Calculated properties

Compound	Symmetry	Case	Theory	Remark	Result	lab value
Mn-Ni-Be compound MnNi₃Be₂	P4/mmm, tetragonal	-	DFT-r2SCAN	-	net magnetic moment 0.00 μB per atom	-
Na3TaS4	P-421c	-	DFT-HSE06	-	computed least direct gap 3.15 eV	-
iron fluoride FeF₂	Fddd, orthorhombic	-	r2SCAN+U	-	largest atomic moment 3.48 μB; magnetisation 0.00 T; lead of parallel spins over the best other order -15 meV per magnetic atom	FeF2 (P42/mnm): ordered moment = 4 μB (for Fe, 23 K); FeF2 (amorphous): saturation moment per atom = 1.3 μB (film, approximate; saturated at high field, below 21 K, magnetization)
rubidium nitride RbN₃	P4/mmm, tetragonal	at 4 GPa	DFT-PBEsol	-	computed smallest direct gap 3.698 eV	-
titanium tantalum tungsten nitride Ti₂TaWN₂	P4mm, tetragonal	-	PET-OMat-S (machine-learned potential)	without LO-TO splitting	highest zone-center phonon frequency 544 cm⁻¹	-
YScGaBr	P3m1	-	DFT-r2SCAN	-	net magnetic moment 0.00 μB per atom	-
barium lead selenide Ba₃PbSe₄	Pm3̄m, cubic	-	DFT-PBE	doubtful	hole mass (harmonic mean over directions) 0.553 m_e; highest zone-centre vibration of the computed cell 124.6 cm⁻¹	-
iron tantalum sulfide FeTa₂S₆	Cm, monoclinic	-	DFT-HSE06	-	computed band gap 1.88 eV	-
BaCdBO3	R-3m	-	HSE06+D3	-	computed band gap 3.43 eV	-
LiSc2O3	I41/amd	wavelength: 633, thickness: 10	DFT-PBEsol	-	contrast of the reflectance between polarisations at 633 nm 19 points; mean absorption of a small sphere in water from 400 to 700 nm 27.0 μm² per μm³; mean absorption of a small sphere in water from 700 to 1350 nm 32.3 μm² per μm³; mean ε2 of the transitions between bands from 800 to 2500 nm 6.9	-
potassium chromium oxide K₃CrO₈	I4̄2m, tetragonal	-	DFT-PBE	-	volume 15.1 Å³ per atom	volume = 14.14 Å³/atom (173 K, diffraction)
IO₄PbRe	P3m1, trigonal	-	r2SCAN+rVV10	-	density 7.23 g/cm³; energy above competing phases 11 meV/atom; cohesive energy 4.95 eV/atom	-
scandium indium hydride Sc₂InH₂	I4/mmm, tetragonal	-	DFT-PBEsol	-	resistivity at 300 K 20.6 μΩ cm	-
GeMgN₂	R3̄m, rhombohedral	-	DFT-PBEsol	-	lowest optical phonon at the zone centre (negative if imaginary) 213.6 cm⁻¹; mean electronic relative permittivity 6.296; mean linear thermal expansion coefficient at 300 K 8.970 10⁻⁶/K; thermal expansion coefficient across the c axis at 300 K 8.876 10⁻⁶/K; thermal expansion coefficient along the c axis at 300 K 9.159 10⁻⁶/K; mean Grüneisen parameter at 300 K 1.658	-
Na6CuPd2O6	Immm	-	DFT-r2SCAN	-	density 4.25 g/cm³; energy above competing phases 9 meV/atom; cohesive energy 3.60 eV/atom	-
Zr2TiTe3	P63/mmc	-	DFT-r2SCAN	-	density 7.10 g/cm³; cohesive energy 4.76 eV/atom; states at Fermi level 0.20 per eV per atom	-
tetragonal Si₂W	-	+2.4% uniaxial strain along [110]	PET-OMAD-S (machine-learned potential)	-	lowest optical phonon at the zone centre (negative if imaginary) 224.3 cm⁻¹	-
AuBrCl₂Cs	P4/mmm, tetragonal	-	DFT-HSE06	-	computed band gap 0.63 eV	-
CuScS2	Pnma	-	DFT-r2SCAN	-	electronic permittivity by r2SCAN 8.98	-
lithium calcium antimonide LiCaSb	Pnma, orthorhombic	-	DFT-r2SCAN	-	density 3.80 g/cm³; cohesive energy 3.18 eV/atom	-
cesium lead mercury fluoride Cs₂PbHgF₆	Fm3̄m, cubic	-	r2SCAN+rVV10	-	computed least direct gap 3.25 eV	-
CuGaS₂:Be ([Be] = 10^20.08 cm⁻³, growth temperature 950 °C, anion share 0.95, Cu share 1)	-	-	r2SCAN	-	log10 of the holes per cm³ 20.95; log10 of the compensating charge per cm³ 17.33; supersaturation -0.333 eV	-
thallium vanadium oxide TlVO₃	Pbcm, orthorhombic	-	DFT-r2SCAN	-	density 6.05 g/cm³; energy above competing phases 2 meV/atom; cohesive energy 5.16 eV/atom	density = 6.09 g/cm³ (290 K)
C₆N₆OsTh	P312, trigonal	-	r2SCAN+rVV10	-	static dielectric constant 6.7	-